DFT results

* Rb3Y3PuO8 (R-3m): r2SCAN shifted to the HSE06 gap onset of direct absorption at 1 per μm 3.60 eV, calculated onset above band gap 0.28 eV, onset of direct absorption at 10 per μm 6.04 eV, direct absorption at 589 nm 0.00 per μm, efficiency of an ideal solar cell 0.5 μm thick by direct absorption 0.7 %
* a-In<sub>2</sub>O<sub>3</sub>-SnO<sub>2</sub> (molar ratio 73.9:26.1): r2SCAN+rVV10 (remark: a learned potential made the glass) Cahill-Pohl minimum thermal conductivity at 300 K 0.89 W/(m K), Cahill-Pohl minimum thermal conductivity at high temperature 1.0 W/(m K), longitudinal speed of sound 4.97 km/s, transverse speed of sound 2.48 km/s
* K<sub>2</sub>MoO<sub>6</sub>P (Fmm2): r2SCAN+U field gradient Vzz (K) -3.48 ×10²¹ V/m², field gradient's asymmetry (K) 0.56, quadrupole coupling size (K) 5.08 MHz, highest NQR line (K) 2.67 MHz, field gradient Vzz (Mo) -10.5 ×10²¹ V/m², field gradient's asymmetry (Mo) 0.31
* Mg4NiO4(OH)2 (P-3m1): r2SCAN+U+rVV10 mean Bader basin volume (Mg) 4.4 Å³, mean Bader basin volume (Ni) 8.6 Å³, mean Bader basin volume (O) 13.7 Å³, mean Bader basin volume (H) 2.2 Å³
* CuAlTe<sub>2</sub> (110) [I-42d]/CdSe (110) [F-43m] heterointerface: r2SCAN+rVV10 with dielectric-dependent hybrid r2SCAN band edges valence offset (film less substrate) 1.14 eV
* ruthenium zirconium germanide (Ru<sub>2</sub>ZrGe) (P4/mmm): r2SCAN density of states within about 0.4 eV of the Fermi level 0.213 states/eV per atom, highest zone-centre vibration of the computed cell 274.4 cm⁻¹
* lanthanum iron platinum silicide (La<sub>2</sub>FePtSi<sub>4</sub>) (Amm2): r2SCAN mean Bader charge (La) 1.48 e, mean Bader charge (Fe) 0.06 e, mean Bader charge (Pt) -1.64 e, mean Bader charge (Si) -0.34 e
* silver zinc indium telluride (AgZnInTe<sub>3</sub>) (Cm), vacant Ag site (Vac<sub>Ag</sub>), at the allowed chemical potentials that minimize its formation energy: r2SCAN+rVV10 with HSE06 band edges formation energy with Fermi level in mid gap 0.07 eV
* PbO (Cmce): r2SCAN+rVV10 energy of formation -1.24 eV/atom; vs experiment: PbO (α, tetragonal, P4/nmm): formation enthalpy = -219 kJ/mol
* Cu5Sn (C2/m): r2SCAN net moment 0.00 μB/atom
* Th-Rh compound ThRh<sub>3</sub> (Pm-3m): optB86b-vdW volume 17.3 Å³/atom; vs experiment: volume = 17.82 Å³/atom (diffraction)
* Sc2Hf2Zr3 (C2/m): r2SCAN volume 23.1 Å³/atom